c-boron monoarsenide, +2.4% biaxial strain in the (001) plane / GFN1-xTB (tight binding) / theoretical band gap 0.92 eV; vs expt.: unstrained BAs (F-43m): band gap 1.8 eV (approximate value)
rhombohedral barium titanium oxide, +3% uniaxial strain along [0001] / GW (G₀W₀@PBE) / theoretical band gap 4.09 eV; vs expt.: unstrained BaTiO3 (perovskite, P4mm): band gap 3.3 eV (approximate)
Gd2Yb5O8 (space group Cmmm) / r2SCAN meta-GGA / theoretical band gap 0.00 eV
cubic Rb2TiF6 (space group Fm-3m) / G0W0 with spin-orbit coupling / theoretical band gap 9.71 eV
Bi3SbS2TeSe3 (space group Cm, #8), sheet, 2 layers / HSE06@PBE / theoretical band gap 0.72 eV
Al3InSb2As2 (space group Cmm2, #35) / GW (G₀W₀@PBE) / theoretical band gap 0.96 eV
PbTa2O5F2 (space group Fmm2) / HSE06 hybrid DFT / theoretical band gap 3.69 eV
wurtzite aluminium nitride, +4.5% biaxial strain in the (0001) plane / HSE06@PBE / theoretical band gap 4.57 eV; vs expt.: unstrained AlN (2H wurtzite, P63mc): band gap 6.3 eV (direct)
Ca2CdN2 (space group I4/mmm, #139) / HSE06 hybrid DFT / theoretical band gap 0.83 eV
zinc-blende cadmium(II) sulfide / TPSS / theoretical band gap 1.23 eV; vs expt.: band gap 2.42 eV (sphalerite, 298 K)
MoP (space group P-6m2), +1.6% uniaxial strain along [11-20] / LDA+SOC / theoretical band gap 0.00 eV; vs expt.: unstrained MoP (P-6m2): band gap 0 eV (a metal, no gap)
Ce2AlCrO6 (space group Fm-3m, #225) / r2SCAN meta-GGA / theoretical band gap 0.75 eV
Be2UO5 (space group R-3m) / HSE06 hybrid DFT / theoretical band gap 3.29 eV
CdSiTeO6 (space group P312) / HSE06 hybrid DFT / theoretical band gap 4.43 eV
PtNiSi2 (space group Pmn2_1, #31), +3% uniaxial strain along [010] / DFT (PBEsol) / theoretical band gap 0.00 eV
cubic boron nitride, +3.6% uniaxial strain along [001], other dimensions held / HSE06@PBE / theoretical band gap 5.50 eV; vs expt.: unstrained BN (zincblende, F-43m): band gap 6.4 eV (300 K)
Na2MgSiS4 (space group I-4, #82) / r2SCAN+rVV10 / theoretical band gap 4.08 eV
BiAsSeTe2 (space group R3m, #160), sheet, 1 layer / r2SCAN meta-GGA / theoretical band gap 0.96 eV
ZnHf(BO3)2 (space group R-3, #148) / HSE06 hybrid DFT / theoretical band gap 6.57 eV
CoV2O5F2 (space group Pnc2) / r2SCAN+U / theoretical band gap 1.39 eV
rhombohedral yttrium oxide fluoride / PBE0@PBE / theoretical band gap 7.59 eV; vs expt.: band gap 7.2 eV (powder)
ZnSnF6 (space group R-3) / HSE06 hybrid DFT / theoretical band gap 6.36 eV
K2Tl2Al3F13 (space group P21/c) / r2SCAN+rVV10 / theoretical band gap 5.10 eV
rosiaite (lead metaantimonate), +2% biaxial strain in the (0001) plane, other dimensions held / DFT (PBEsol) / theoretical band gap 1.71 eV; vs expt.: unstrained PbSb2O6 (P-31m): band gap 3.54 eV (powder, UV-vis diffuse reflectance)
lithium aluminum nitride (space group I-42d, #122) / HSE06 hybrid DFT / theoretical band gap 4.00 eV; vs expt.: Li3AlN2 (Ia-3): band gap 4.4 eV (direct)
InAlSb2 (space group P-4m2, #115) / WC / theoretical band gap 0.45 eV
Sn5N2Se10 (space group I-4) / HSE06 hybrid DFT / theoretical band gap 2.48 eV
rock-salt magnesia / DFT (PBE) / theoretical band gap 4.46 eV; vs expt.: band gap 7.77 eV
titanium (space group Im-3m, #229) / TPSS / theoretical band gap 0.00 eV; vs expt.: band gap 0 eV (β (bcc), metallic, no gap)
Cu2MnSb (space group R-3m, #166) / r2SCAN meta-GGA / theoretical band gap 0.00 eV
Ca2ReO5(CN) (space group P1, #1) / r2SCAN+rVV10 / theoretical band gap 3.23 eV
Na2Hg3SnBi4 (space group Cm, #8) / r2SCAN meta-GGA / theoretical band gap 0.00 eV